DFT results

We ran r²SCAN on tetragonal Rh2SrZr (P4/mmm, No. 123) and found that its N(EF) is 0.33 per eV per atom.

We ran r²SCAN on IrCuGa (P-6m2) and found that its number of electrons in occupied 5d states per Ir atom is 8.2, its occupied Ir 5d band center relative to the Fermi level is -2.77 eV, its number of electrons in occupied 3d states per Cu atom is 9.7, its occupied Cu 3d band center relative to the Fermi level is -3.26 eV, its number of electrons in occupied 4s states per Ga atom is 1.1 and its occupied Ga 4s band center relative to the Fermi level is -7.92 eV.

When monoclinic iron antimonate (FeSbO4) (P2/c, No. 13) is calculated with HSE06, the V/N is 12.3 Å3/atom.

When triclinic C16H10CdN6S2 (P-1, No. 2) is calculated with r2SCAN+rVV10, the exfoliation energy (E_exf) is 20.6 meV Å⁻², the E_exf per atom is 40 meV per atom, the monolayer ionization energy is 5.71 eV and the E_vac − E_CBM (monolayer) is 3.76 eV.

When trigonal Ag2BaMgNb2O8 (P-3, No. 147) is calculated with PBEsol (remark: doubtful), the hole effective mass (harmonic mean over directions) is 2.603 m_e.

When monoclinic F2Ga (C2/c, No. 15) is calculated with r2SCAN shifted to the HSE06 gap, the long-wavelength limit of the optical refractive index n∞ is 1.73, the ε_inf is 2.98, the refractive index at a wavelength of 589 nm is 1.77, the Δn (long-wavelength limit) is 0.047, the birefringence value (Δn) at λ = 589 nm is 0.065 and the Abbe value is 23.

When chalcopyrite silver indium sulfide (I-42d, No. 122) is calculated with r²SCAN, the energy above hull (E_hull) is 0.0 meV per atom, the cohesive energy Ec is 3.37 eV per atom and the mass per unit volume is 4.84 g/cc. In experiments on it, the density is 5 g/cm³ (chalcopyrite, X-ray).

When Li8IrO6 (R-3) is calculated with r²SCAN, the energy above hull (E_hull) is 13 meV per atom, the cohesive energy Ec is 4.26 eV per atom, the mass per unit volume is 4.57 g/cc, the formation energy E_f calculated with spin–orbit coupling (SOC) is -1.816 eV per atom and the cohesive energy with SOC is 4.22 eV per atom.

We ran r²SCAN on orthorhombic Cu4Zn5Zr2 (Fmmm, No. 69) and found that its N(EF) is 0.27 per eV per atom.

When orthorhombic HgS4Zn3 (Pmn21, No. 31) is calculated with derived from AMSET without the carriers' screening of phonons (r2SCAN's bands fitted to HSE06's, with spin-orbit coupling), and from the phonons' Boltzmann equation (r2SCAN), the ZT_max (p-type, T = 600 K, κph scaled from 300 K) is 0.234.

We ran r²SCAN on monoclinic AsPd2Se (P21/c, No. 14) and found that its enthalpy of formation is -0.33 eV per atom.

We ran r²SCAN on monoclinic strontium germanate (SrGeO3) (P21/c, No. 14) and found that its shear modulus G is 26.6 GPa, its Young modulus is 68.2 GPa, its Poisson's ratio is 0.28, its mass per unit volume is 4.40 g/cc, its bulk modulus −V(∂P/∂V) is 44.0 GPa and its AU is 2.9. In the lab, SrGeO3 (Pm-3m) shows a bulk modulus of 194 GPa (powder X-ray diffraction in a diamond anvil cell). In the lab, SrGeO3 (triclinic, P-1) shows a density of 4.47 g/cm³ (direct density measurement).